DFT results

formula, space group, system, theory, result, measured
KMn₂H₅ (potassium manganese hydride), "P321, No. 150", -, r²SCAN, magnetic moment 0.00 μB/atom, -
InSiI5, C2/c, -, r²SCAN+rVV10, energy above the convex hull of competing phases 34 meV per atom, -
WGeSi, "I4mm, No. 107", "Bi substitutional on Ge (Bi_Ge), 1 in 9", rev-vdW-DF2, average DOS within approximately ±0.4 eV of the Fermi level 0.218 states/eV per atom, -
Li₂RuO₃ (lithium ruthenium oxide), "C2/m, No. 12", -, PBEsol+DMFT at 600 K, relative DMFT spectral weight of the magnetic ions at the poorer gap edge (taken as 0 for no gap or a gap set by a wide band) 0.0 %, -
Ga₂AlAs₃ (gallium aluminum arsenide), "I4̄m2, No. 119", -, GGA-PBEsol, "lowest q = 0 optical phonon frequency ν_opt (minus sign if imaginary) 71.68 cm^-1; Tr(κ_L)/3 at 300 K 29.43 W/mK; κ_L perpendicular to c at 300 K 32.53 W/mK; isotopically pure lattice thermal conductivity κ_pure at 300 K, averaged over x, y and z 29.84 W/mK", -
Lu₂Mg₅S₈ (lutetium magnesium sulfide), "Immm, No. 71", -, r²SCAN, calculated E_g 2.60 eV, -
LiFeCoGe, F-43m, -, GGA-PBE, density 6.81 g/cm^3; energy above the convex hull of competing phases 49 meV per atom; cohesion energy 3.99 eV atom⁻¹; density of states at the Fermi energy 0.35 per eV per atom, -
double perovskite Ba₂CoWO₆, -, -, r²SCAN+U, density 7.59 g/cm^3; energy above the convex hull of competing phases -44 meV per atom, -
hcp Mg, -, -, r²SCAN, ρλ along the c-axis 9.726 10⁻¹⁶ Ω m², -
rhombohedral perovskite BiAlO₃, -, started as P1, GGA-PBEsol, calculated E_g 2.79 eV, -
CaC₂-I, -, at 5 GPa, r²SCAN, volume 14.9 A^3/atom, CaC2 (P-1) at ambient pressure: volume = 16.32 Å³/atom (diffraction)
La₃InS₆ (lanthanum indium sulfide), "Pnn2, No. 34", -, r²SCAN, "lowest eigenvalue of the piezoelectric strain tensor d_3jk (field along polar axis 3) -3.2 pC/N; maximum thickness-shear electromechanical coupling coefficient k² 0.9 %; largest thin-film transverse piezoelectric coefficient e31,f 0.22 C/m²; highest thin-film figure of merit for energy harvesting (e31,f²/ε) 0.3 GPa", -